ScAlN2 (R-3m) by GGA-PBEsol => bulk modulus 233 GPa
CuAu-ordered Al0.5Ga0.5As (P-4m2) by PET-OMAD-S (machine-learned potential) => bulk modulus 65 GPa
alpha-tin, -0.8% uniaxial strain along [110] by GGA-PBEsol => bulk modulus 43 GPa [experiment: unstrained Sn (α (diamond cubic), Fd-3m): bulk modulus 42.6 GPa]
Zn3S4 (C2/c) by r²SCAN => bulk modulus 67 GPa
α-gallium fluoride by GGA-PBEsol => bulk modulus 40 GPa [experiment: bulk modulus 28 GPa (powder, angle-dispersive X-ray diffraction up to 10 GPa)]
ordered In0.75Al0.25Sb (P-43m) by GGA-PBEsol => bulk modulus 45 GPa
Cu2ScGaO4 (R-3m), 1 + 1 superlattice by MACE-MPA-0 (machine-learned potential) => bulk modulus 131 GPa
face-centered cubic hafnium by PET-MAD-S 1.6 (machine-learned potential) => bulk modulus 76 GPa [experiment: Hf (phase not stated): bulk modulus 109 GPa (298 K, isothermal)]
GeO2 (P41212) by r2SCAN+rVV10 => bulk modulus 24 GPa [experiment: GeO2 (P42/mnm): bulk modulus 259 GPa (single crystal, ultrasonics)]
Na3LiBr2Cl2 (Cmm2) by GGA-PBE => bulk modulus 17 GPa
GdYGa2Al2 (P-6m2) by r²SCAN => bulk modulus 74 GPa
Ru5Si3 (Pbam) by r²SCAN => bulk modulus 268 GPa
Y2BiAs (P4/mmm) by PET-OMAD-S (machine-learned potential) => bulk modulus 64 GPa
Y2Ir3Ga3 (Im-3m), no spin by r²SCAN => bulk modulus 99 GPa
In2Ti3TeO12 (C2) by r²SCAN => bulk modulus 175 GPa
La3Sb2As (P-3m1) by r²SCAN => bulk modulus 59 GPa
EuCrReB6 (Imm2) by GGA-PBE => bulk modulus 232 GPa
Rb3K5Be8O12 (P1) by r2SCAN+rVV10 => bulk modulus 52 GPa
RuIrPtCu (P3m1) by r²SCAN => bulk modulus 267 GPa
PtAgCu2 (I-4m2) by r²SCAN => bulk modulus 166 GPa
aluminum nitride (AlN) by GGA-PBEsol => bulk modulus 202 GPa [experiment: bulk modulus 210 GPa (wurtzite, 300 K)]
Pt2ZrF8 (I422) by r²SCAN => bulk modulus 69 GPa
InGa2PAs2 (I-4m2) by GGA-PBEsol => bulk modulus 68 GPa
CsTlSnTe3 (Cmcm) by r2SCAN+rVV10 => bulk modulus 14 GPa
YRhSi (P-62m) by r²SCAN => bulk modulus 136 GPa
Ba2AuBi (I4/mmm) by r2SCAN+rVV10 => bulk modulus 33 GPa
Heusler ZrAu2In (Fm-3m) by GGA-PBEsol => bulk modulus 143 GPa
LuRu3Si2 (P6/mmm) by r²SCAN => bulk modulus 200 GPa
L12 PdPt3 by SevenNet-l3i5 (machine-learned potential) => bulk modulus 223 GPa
B1 tantalum carbide by GGA-PBEsol => bulk modulus 346 GPa [experiment: bulk modulus 330 GPa (298 K, isothermal)]
CaBe2Ge2-type SrPd2Sb2 by r2SCAN+rVV10 => bulk modulus 88 GPa
copper uranate (CuUO4) (P2_1/c) by r²SCAN => bulk modulus 119 GPa